Computed values

We ran r2SCAN on HfZrSn4 (Amm2) and found that its plasma energy ħω_p is 3.25 eV, its RMS Fermi velocity is 5.66 ×10⁵ m/s, its ρ·λ is 28.3 ×10⁻¹⁶ Ω m², its lowest Drude plasma frequency is 2.11 eV, its plasma frequency along the direction where it is highest is 3.76 eV and its ρ × λ (best axis) is 21.9 ×10⁻¹⁶ Ω m².
When the strontium chromium niobium oxide Sr₂CrNbO₆ (Fm3̄m, no. 225) (AFM stacking of FM (001) layers) is calculated with r2SCAN, the theoretical band gap is 1.7 eV. Measurements on Sr2CrNbO6 (Fm-3m) find a band gap of 2.36 eV (diffuse reflectance).
When NiMn2I6 (C2/m) is calculated with r2SCAN+U+rVV10, the E_hull is 10 meV per atom, the volumetric mass density is 5.25 g/cm3 and the E_form (SOC) is -0.633 eV/atom.
We ran r2SCAN on the Hf-V-Zn compound Hf₃VZn₈ (R3m, no. 160) and found that its bulk modulus B is 123 GPa.
We ran r2SCAN with HSE06 band edges on a vacant tin site in Ca2 O10 Si2 Sn1 Ti1 (P1̄, no. 2) and found that its number of unpaired electrons in the +4 charge state is 0.00, its number of unpaired electrons in the +3 charge state is 1, its number of unpaired electrons in the +2 charge state is 0.00, its number of unpaired electrons in the +1 charge state is 1, its number of unpaired electrons in the 0 charge state is 0.00 and its number of unpaired electrons in the -1 charge state is 1.
When the lanthanum yttrium copper arsenide LaYCu₂As₄ (P4mm, no. 99) is calculated with r2SCAN, the formation energy from the elements is -1.0 eV/atom.
When Al1 As3 Ga5 N3 (P31m, no. 157) is calculated with PBEsol (remark: without LO-TO splitting), the highest optical phonon frequency at Γ is 559 1/cm.
We ran r2SCAN on the strontium calcium titanium oxide SrCa₂Ti₂O₇ (Cmc2₁, no. 36) and found that its net magnetic moment μ is 0.0 μ_B/atom.